Simulation summary

## monoclinic Gd2O2(OH)Cl (Pm)
r²SCAN, with faces that a learned potential relaxed and DFT didn't results
formation energy of a 5 nm particle, from slabs that a learned potential relaxed and DFT didn't: -2.926 eV per atom

## r-boron nitride
G0W0@r²SCAN (without spin-orbit coupling, for such light atoms) results
calculated least direct gap by G0W0 with spin-orbit coupling: 6.99 eV
calculated excess of the least direct gap over the band gap by G0W0 with spin-orbit coupling: 0.57 eV

## trigonal In3GaSe3S (P3m1)
optB88-vdW results
hole mass (harmonic mean over directions): 0.182 m_e

## tetragonal CsAuSn2Sb (I4mm)
r²SCAN results
density: 7.55 g/cm³
cohesive energy: 2.93 eV/atom
states at Fermi level: 0.23 per eV per atom

## AgGaTe2 (I-42d)
HSEsol results
volume: 29.7 Å³ per atom
observed: volume 29.51 Å³/atom (diffraction)

## cubic La4Bi3Te (Pm-3m)
r²SCAN with the coupling to phonons results
Sommerfeld coefficient γ in r2SCAN: 6.84 mJ/(mol K²)

## rhombohedral SrZnGaP2 (R-3m)
r²SCAN results
net magnetic moment: 0.00 μB per atom

## orthorhombic magnesium silicon nitride (Pna21)
DD-RSH-CAM results
calculated excess of the least direct gap over the band gap by DD-RSH-CAM: 0.46 eV

## orthorhombic Ti2Be2Al (Fdd2)
r²SCAN results
largest atomic moment: 0.49 μB
magnetisation: 0.26 T
size of the spin polarisation at Fermi level: 6 %
lead of parallel spins over the best other order: 12 meV per magnetic atom

## trigonal SnSSe (P3m1), neutral Se antisite on the Sn site (SeSn) (next to 6 Se), 36-atom host supercell
HSE06@PBE results
calculated widest gap near the Fermi level: 1.274 eV
calculated gap between filled and empty levels: 1.274 eV
observed: SnSSe (alloy, P-3m1): band gap 1.59 eV (nanostructure, diffuse reflectance)

## hexagonal nickel selenide (P63/mmc), same cell size and shape as NiS
r²SCAN results
density of states within about 0.2 eV of the Fermi level: 0.521 states/eV per atom
shear modulus (Hill average): 38.80 GPa
Young's modulus (Hill average): 110.3 GPa
elastic constant C11: 297.2 GPa
elastic constant C12: 236.6 GPa
elastic constant C13: 202.3 GPa

## hexagonal BaAu2 (P6/mmm), (10-10)-plane biaxial strain: -0.5%
optB88-vdW results
calculated band gap: 0.00 eV

## In2Te2Se (Cc)
r²SCAN+rVV10 results
density-of-states mass of the electrons: 0.15 mₑ
electron mass in the lightest direction: 0.15 mₑ
electron mass in the heaviest direction: 0.17 mₑ
electrons' distance to the next band at their edge: 0.19 eV
density-of-states mass of the holes: 1.23 mₑ
hole mass in the lightest direction: 0.42 mₑ

## cubic RuRhAgAl (F-43m)
MACE-MPA-0 (machine-learned potential) results
formation energy: -0.06 eV per atom

## NbN (R-3m)
GGA-PBE results
net magnetic moment: 0.00 μB per atom

## parascandolaite (potassium magnesium fluoride)
HSE results
volume: 12.8 Å³ per atom
observed: volume 12.67 Å³/atom (diffraction)

## CrN (P63/mmc)
GGA-PBE results
density: 6.80 g/cm³
energy above competing phases: -139 meV/atom
cohesive energy: 5.21 eV/atom
states at Fermi level: 0.79 per eV per atom
observed: CrN (fcc, Fm-3m): density 6.14 g/cm³; CrN (rock-salt, Fm-3m): cohesive energy 5.15 eV per atom

## hexagonal Nb4SnB2S (P-6m2)
PET-OMAD results
rise of pressure for each kelvin at fixed volume and 300 K by a learned potential: 3.69 MPa/K

## orthorhombic cesium strontium iodide (Cmcm)
r²SCAN, of the electrons alone results
birefringence: 0.014
refractive index: 1.798

## cubic Ti3AlC (Pm-3m)
GGA-PBE results
formation energy: -0.60 eV per atom

## Pt5AgSi (P4/mmm)
r²SCAN results
phonon-limited resistivity at 300 K along the best direction: 12.50 μΩ cm

## orthorhombic Hf2VO6 (Fdd2)
GGA-PBE results
net magnetic moment: 0.11 μB per atom

## Ba5Ac2Nb16O40 (Pm), wavelength: 555, thickness: 200
r²SCAN, for the best-conducting or the mean polarisation results
energy of the lowest plasmon for the best-conducting or the mean polarisation: 1.35 eV

## Cd3SSe2 (P3m1)
GGA-PBEsol results
volume: 27.1 Å³ per atom

## tetragonal TiSiS4 (I-4)
HSE results
calculated least direct gap: 2.53 eV

## Mn2ZnP2 (P42/nmc)
r²SCAN results
largest atomic moment: 3.71 μB
magnetisation: 0.00 T

## tetragonal VWN (P4/nmm)
PET-MAD-S 1.6 (machine-learned potential) results
lowest optical phonon at the zone centre (negative if imaginary): 76.86 cm⁻¹

## tetragonal CoAuF6 (I4/m)
r²SCAN+U results
volume: 16.3 Å³ per atom

## monoclinic Li5TcO6 (C2/m)
r²SCAN results
calculated least direct gap: 1.81 eV

## tetragonal Cd2SbI (I-42d), carriers: electrons
a model fitted to full electron-phonon transport (PBEsol, on bands fitted to HSE06's, with spin-orbit coupling) results
best power factor with electrons, as a mean over directions, by a model fitted to full matrix elements: 8.0 μW/(cm K²)

## orthorhombic iron oxyfluoride (Ama2)
r²SCAN+U results
density: 4.54 g/cm³
observed: FeOF (rutile, P42/mnm): density 4.55 g/cm³ (single crystal, X-ray density, X-ray cell)

## MgCd4Se5 (I-4), start: r²SCAN
G0W0@r²SCAN results
least direct gap by G0W0 from r2SCAN: 2.31 eV
excess of the least direct gap over the band gap by G0W0 from r2SCAN: 0.00 eV